{"formula": "PbYbF6", "sg": "C2/m", "xc": "DFT (r2SCAN)", "m(Yb) [μ_B]": 0.95}
{"formula": "KPtS2O9", "sg": "P-1", "xc": "DFT (r2SCAN)", "m(Pt) [μ_B]": -0.10}
{"formula": "MnTaTe4", "sg": "P-3m1", "xc": "r2SCAN+rVV10", "m(Mn) [μ_B]": 3.56, "m(Ta) [μ_B]": 0.09}
{"formula": "ZrVPt6", "sg": "P4/mmm", "xc": "DFT (r2SCAN)", "m(V) [μ_B]": 1.73}
{"formula": "MoFeAs2", "sg": "Pmc21", "xc": "DFT (r2SCAN)", "m(Mo) [μ_B]": 0.08, "m(Fe) [μ_B]": 2.45}
{"formula": "Mg4FeRh5", "sg": "P4/mmm", "xc": "DFT (r2SCAN)", "m(Fe) [μ_B]": 3.46}
{"formula": "Cs2BaNpF8", "sg": "I-4m2", "xc": "r2SCAN+U", "m(Np) [μ_B]": 2.66}
{"formula": "LaY12Co6", "sg": "Im-3", "xc": "DFT (r2SCAN)", "m(La) [μ_B]": 0.47, "m(Y) [μ_B]": -0.10, "m(Co) [μ_B]": 1.00}
{"formula": "Fe14ZnGa", "sg": "Cmmm", "xc": "DFT (r2SCAN)", "m(Zn) [μ_B]": -0.09, "m(Ga) [μ_B]": -0.13}
{"formula": "Li6AgBr8", "sg": "Fm-3m", "xc": "DFT (r2SCAN)", "m(Ag) [μ_B]": 0.29}
{"formula": "MnGaRhO6", "sg": "P42nm", "xc": "r2SCAN+U", "m(Mn) [μ_B]": 2.60, "m(Rh) [μ_B]": -0.80}
{"formula": "Am2Ru2O7", "sg": "Fd-3m", "xc": "DFT (r2SCAN)", "m(Am) [μ_B]": 5.21}
{"formula": "A-site-ordered spinel LiFeCr4O8", "xc": "r2SCAN+U", "m(Fe) [μ_B]": -3.80, "lab value": "LiFeCr4O8 (tetragonal, conical magnetic state, I-4m2): ordered moment 4.2 μB (powder, for Fe, neutron diffraction)"}
{"formula": "Fe6Ga2N", "sg": "P4/mmm", "xc": "DFT (r2SCAN)", "m(Ga) [μ_B]": -0.04, "m(N) [μ_B]": -0.04}
{"formula": "K5Np3O12", "sg": "P-62m", "xc": "DFT (r2SCAN)", "m(Np) [μ_B]": 0.60}
{"formula": "K3Mn2O8", "sg": "R-3m", "xc": "DFT (r2SCAN)", "m(Mn) [μ_B]": 0.42}
{"formula": "CaGdAl3O7", "sg": "P21", "xc": "DFT (r2SCAN)", "m(Gd) [μ_B]": 6.88}
{"formula": "Cs2NaYbI6", "sg": "Fm-3m", "xc": "r2SCAN+rVV10", "m(Yb) [μ_B]": 0.67, "m(I) [μ_B]": 0.03}
{"formula": "Na2CoFeF8", "sg": "Cmmm", "xc": "r2SCAN+U", "m(Co) [μ_B]": -3.08, "m(Fe) [μ_B]": 4.03}
{"formula": "NaPdNp2S4", "sg": "Cmcm", "xc": "DFT (r2SCAN)", "m(Pd) [μ_B]": -0.16, "m(Np) [μ_B]": 3.37}
{"formula": "NaPbNpBr6", "sg": "P-31c", "xc": "r2SCAN+rVV10", "m(Np) [μ_B]": 3.76}
{"formula": "RuRhPt6", "sg": "C2/m", "xc": "DFT (r2SCAN)", "m(Ru) [μ_B]": 1.11, "m(Rh) [μ_B]": 0.60}
{"formula": "Ni3Pd2Pt6", "sg": "P-1", "xc": "DFT (r2SCAN)", "m(Pd) [μ_B]": 0.31}
{"formula": "Gd2Y2CBr5", "sg": "C2/m", "xc": "r2SCAN+rVV10", "m(Y) [μ_B]": 0.04}